Simulation summary

When Sr2AgZn3 (Imm2) is calculated with r²SCAN, from the optical spectrum, the plasma energy of the free electrons is 4.87 eV.
We ran isotropic Eliashberg theory in PBEsol on intermetallic CaYMg2 (No. 225) and found that its superconducting temperature by isotropic Eliashberg theory is 0.0 K.
When Cu4O2SSe (No. 3) (-0.75% biaxial strain in the (001) plane) is calculated with DFT-PBEsol (remark: doubtful), the strain normal to the (001) plane is 0.558 %.
When KMg2Zn2As3 (potassium magnesium zinc arsenide) (No. 166) is calculated with r²SCAN+rVV10, the density is 4.00 g/cm³, the energy above competing phases is -27 meV/atom and the cohesive energy is 2.77 eV/atom.
When NiTa2Se5 (C2/c) is calculated with r²SCAN+rVV10, the density is 7.64 g/cm³, the energy above competing phases is -27 meV/atom, the cohesive energy is 5.22 eV/atom and the states at Fermi level is 0.07 per eV per atom.
We ran SevenNet-0 (machine-learned potential) on fluorite-type LaH2 (Fm-3m) (+1% biaxial strain in the (001) plane) and found that its volume is 15.1 Å³/atom. In experiments on unstrained LaH2 (Fm-3m), the volume is 15.00 Å³/atom (diffraction).
We ran PET-MAD-S 1.6+D3(BJ) (machine-learned potential) on a nanosheet of GeS2 (No. 137) (2 layers) and found that its cleavage energy is 0.31 J/m2.
We ran PBE+D3(BJ) on a nanosheet of SbScSe2Te (two layers, turned 180°, Te over Se) and found that its binding energy of the two layers is 0.268 J/m².
We ran r²SCAN+rVV10 on OsPdAs4 (osmium palladium arsenide) (No. 43) and found that its energy above competing phases is 24 meV/atom.
When C2Mo2NbSi2W (No. 156) (2 + 2 superlattice) is calculated with DFT-PBEsol, the volume is 12.6 Å³/atom.
When GePU (No. 129) is calculated with DFT (r2SCAN), the volume is 20.3 Å³/atom.
We ran DFT-PBEsol on La2Nb2O9 (C2/m) and found that its volume is 14.6 Å³/atom.
We ran AM05 on Cd2SSe (No. 115) (+1% uniaxial strain along [001]) and found that its computed band gap is 0.70 eV.
We ran DFT (r2SCAN) on C54 Si2Ti and found that its volume is 14.0 Å³/atom. When it is measured, the volume is 14.14 Å³/atom (diffraction).
We ran r²SCAN+rVV10 on PbZrSiO5 (C2/c) and found that its computed band gap is 3.88 eV.
When Li8OSe3 (No. 221) is calculated with DFT-PBEsol, the shear modulus (Hill average) is 8.30 GPa, the Young's modulus (Hill average) is 23.33 GPa and the highest zone-centre vibration of the computed cell is 540.1 cm⁻¹.
When MgSc2O4 (magnesium scandium oxide) (No. 227) is calculated with DFT (r2SCAN), the formation energy is -3.56 eV/atom.
When intermetallic YNiAl (No. 189) is calculated with DFT (r2SCAN), the shear modulus is 37.7 GPa and the Young's modulus is 100 GPa.
We ran r²SCAN+rVV10 on Rb2O (rubidium oxide) (No. 62) and found that its density is 4.51 g/cm³, its energy above competing phases is 7 meV/atom and its cohesive energy is 2.62 eV/atom. In experiments on Rb2O (Fm-3m), the density is 4 g/cm³ and the cohesive energy is 743 kJ/mol (atomization energy of the solid).
When RuO2 (P42/mnm) is calculated with DFT-PBEsol, the phonon-limited resistivity at 300 K is 39.6 μΩ cm. As measured, RuO2 (P42/mnm) has a resistivity of 35.2 μΩ cm (295 K).
We ran HSE (25% exact exchange in Si, 33% in Ge) defect energies with mass action on silicon (dopant: gallium, concentration: 10^19.71 atoms/cm³, growth temperature: 1200 °C) and found that its log10 of the holes per cm³ is 19.71, its log10 of the compensating charge per cm³ is 13.37 and its supersaturation is -0.196 eV.
When LuNi4BeSb (lutetium nickel beryllium antimonide) (No. 216) is calculated with DFT (r2SCAN), the largest atomic moment is 0.23 μB, the magnetisation is 0.08 T, the size of the spin polarisation at Fermi level is 76 % and the lead of parallel spins over the best other order is 5.9 meV per magnetic atom.
We ran DFT-PBEsol on As2CLi2 (No. 139) (remark: doubtful) and found that its mean electron effective mass is 0.21 m_e.
When intermetallic Fe6NiAu (No. 139) is calculated with DFT (r2SCAN), the volume is 12.6 Å³/atom.
We ran r²SCAN+U on Mn3CrO4 (manganese chromium oxide) (No. 111) and found that its computed least direct gap is 0.77 eV.
We ran DFT (LDA) on CrSe (chromium selenide) (No. 194) (remark: not the ground state) and found that its density of states within about 0.2 eV of the Fermi level is 0.822 states/eV per atom, its mean Fermi velocity is 3.082 10⁵ m/s, its spin polarisation near the Fermi level is 27.60 % and its largest spin moment on one atom is 2.768 μB. In the lab, it shows an ordered moment of 2.9 μB (powder, for Cr, in the basal plane, neutron diffraction).
When 10^17 cm⁻³ Na-doped CdTe from growth at 700 °C and anion share 1 is calculated with VASP (PBEsol), the log10 of the holes per cm³ is 17.79 and the log10 of the compensating charge per cm³ is 15.48.
When SrRuO4 (Cmc21) is calculated with DFT (r2SCAN), the density is 5.02 g/cm³ and the cohesive energy is 5.01 eV/atom.
When Sr2FeWO6 (P4cc) is calculated with r²SCAN+U, the largest atomic moment is 3.36 μB, the magnetisation is 0.00 T and the lead of parallel spins over the best other order is -46 meV per magnetic atom. In the lab, Sr2FeWO6 (P21/c) shows an ordered moment of 3.86 μB (for Fe, 10 K, neutron powder diffraction).
When a neutral Te vacancy in Cd2SeTe (P-4m2) (under +2% of biaxial strain in the (001) plane, 32-atom cell, from the pure elements) is calculated with PBE+D3(BJ) (remark: doubtful: it includes the strain energy of another functional's geometry), the formation energy is 2.30 eV.
When Ca4Nb2O9 (calcium niobium oxide) (No. 164) is calculated with MACE-MPA-0 (machine-learned potential), the formation energy is -2.92 eV/atom.
When RbMn3CrO8 (rubidium manganese chromium oxide) (No. 8) is calculated with r²SCAN+rVV10, the density is 5.17 g/cm³, the energy above competing phases is -22 meV/atom and the cohesive energy is 5.12 eV/atom.